First-principles data

CsMnCl₂F [No. 160] | r²SCAN+rVV10 | mass per unit volume: 3.70 g/cc | ΔE vs. competing phases: 44 meV/atom | cohesive energy Ec: 3.87 eV/atom
CeGa₂ [No. 74] | GGA-PBE | formation energy: -0.6 eV/atom; vs expt.: CeGa2 (P6/mmm): formation enthalpy = -213.3 kJ/mol (high-temperature direct synthesis calorimetry)
YPb₃S₄ [No. 221] | PET-OMAD-S (machine-learned potential) | S-wave velocity of the polycrystalline material: 1.710 km/s | Debye temperature (elastic): 197.4 K
LiBeF₃ [No. 161] | HSE | computed band gap Eg: 10.0 eV
Na₃BP₂ [No. 14], Ge at the P position (site 2 of 2), 1 in 8 | GGA-PBE | substitution energy: 2.1 eV
Na₂Sr₂Ti₄VSi₂O₁₆(PO₄) [No. 5] | r²SCAN | εs: 50
AlPaWO₇ [No. 160] | r²SCAN | computed Eg (direct): 3.88 eV
cubic BN | rVV10 | V/N: 6 Å³ per atom; vs expt.: volume = 5.91 Å³/atom (diffraction)
cubic GaN | GGA-PBEsol | V/N: 11 Å³ per atom; vs expt.: GaN (P63mc): volume = 11.52 Å³/atom (diffraction)
Ta2WRu [P4/mmm] | r²SCAN | bulk modulus B: 266 GPa
Mo₂RhCu [No. 99] | WC | density of states within about 0.2 eV of the Fermi energy: 1.187 states/eV per atom | average Fermi velocity: 2.368 10⁵ m/s
Na3YF6 [Pmn21], no spin | r²SCAN | formation energy: -3.5 eV/atom
InGe₇ [No. 215] | r²SCAN | mass per unit volume: 5.30 g/cc | ΔE vs. competing phases: 95 meV/atom | density of states at the Fermi energy: 0.40 per eV per atom
NbBe [No. 63] | GGA-PBEsol | bulk resistivity at room temperature: 29 μΩ-cm
TaVN [No. 156] | AM05 | formation energy: -1.1 eV/atom
IrS₂ [No. 164] | r²SCAN | mass per unit volume: 8.04 g/cc | ΔE vs. competing phases: 142 meV/atom | cohesive energy Ec: 4.72 eV/atom | density of states at the Fermi energy: 0.47 per eV per atom; vs expt.: IrS2 (Pnma): density = 8.43 g/cm³ (300 K), cohesive energy = 4.77 eV per atom